r2SCAN gives AcMg4Pd2 [P4_2/mnm] a magnetic moment per atom of 0.00 μB/atom.
r2SCAN predicts that Sc2Ta2W3Re2 [I4/mmm] has a magnetic moment per atom of 0.00 μB/atom.
r²SCAN0 predicts that alpha-strontium metasilicate [C2/c] has a magnetic moment per atom of 0.00 μB/atom.
HSE06 predicts that a freestanding sheet of MgMn2Cl6 [C2/m] (2L) (remark: not the ground state) has a magnetic moment per atom of 1.11 μB/atom.
TM predicts that Heusler MnCo2Si [Fm-3m] has a magnetic moment per atom of 1.25 μB/atom. As measured, MnCo2Si (Fm-3m) has a saturation moment per atom of 1.235 μB (polycrystal, 4.2 K, magnetisation at 70 kOe).
r2SCAN predicts that Sc4TaIr5 [P4/mmm] has a magnetic moment per atom of 0.02 μB/atom.
r²SCAN+rVV10 gives sulvanite-type Cu3VTe4 [P-43m] a magnetic moment per atom of 0.00 μB/atom.
r2SCAN predicts that ScHf2IrPt2SnBiSb [Imm2] has a magnetic moment per atom of 0.00 μB/atom.
r2SCAN gives RbCu4S3 [P4/mmm] a magnetic moment per atom of 0.00 μB/atom.
r2SCAN predicts that Mo3Cr [Cmmm] has a magnetic moment per atom of 0.00 μB/atom.
r2SCAN predicts that Cu2ZnSnSe2S2 [Fmm2] has a magnetic moment per atom of 0.00 μB/atom.
B3LYP gives rutile nickel difluoride (remark: in its own antiferromagnetic order) a magnetic moment per atom of 0.00 μB/atom.
r2SCAN predicts that Pr2GaTe [Cmcm] (remark: 4f moments left out; the magnetic order is undecided) has a magnetic moment per atom of 0.09 μB/atom.
r2SCAN gives Ba5Mg4In4 [I4/m] a magnetic moment per atom of 0.05 μB/atom.
r2SCAN gives Na3Tc2O6 [C2/m] a magnetic moment per atom of 0.00 μB/atom.
r2SCAN predicts that monoclinic wolframite-type copper(II) tungstate (remark: not the ground state) has a magnetic moment per atom of 0.17 μB/atom.